First-principles data

Sc$_{3}$S$_{2}$ (space group #166) by DFT (r2SCAN) -> B$_{0}$ 89 GPa
Zr$_{2}$AlB$_{2}$ (space group #65) by DFT (r2SCAN) -> interband ε$_{2}$ at 3 eV 17, interband ε$_{2}$ at 5 eV 11
TaNiPd$_{4}$Au$_{4}$ (space group #12) by DFT (r2SCAN) -> magnetization M 0.00 μB/atom
Rb3Mn2Cl7 (space group I4/mmm) by r2SCAN+U+rVV10 -> mean atomic volume 27.5 Å^3/atom; vs measured: volume 27.78 Å³/atom (diffraction)
Ti$_{2}$Co$_{3}$Zn (space group #123) by DFT (r2SCAN) -> real part of the dielectric constant at a wavelength of 633 nm 14, imaginary dielectric function ε$_{2}$(633 nm) 23
Rb3AcO3 (space group Imma) by r2SCAN+rVV10 -> Rb 4p orbital occupancy per atom 5.9, centroid of the occupied Rb 4p PDOS (E$_{VBM}$ = 0) -10.96 eV, Ac 6d orbital occupancy per atom 1.3, centroid of the occupied Ac 6d PDOS (E$_{VBM}$ = 0) -1.53 eV, Ac 5f orbital occupancy per atom 0.5, centroid of the occupied Ac 5f PDOS (E$_{VBM}$ = 0) -1.23 eV
HfZrMoRh (space group P4mm) by PET-OMat-S (machine-learned potential) -> lowest Γ-point phonon frequency excluding acoustic modes (imaginary reported as negative) 89.39 cm-1
Be$_{2}$B$_{3}$C$_{2}$N$_{7}$ (space group #1) by rev-vdW-DF2 -> mean atomic volume 6.0 Å^3/atom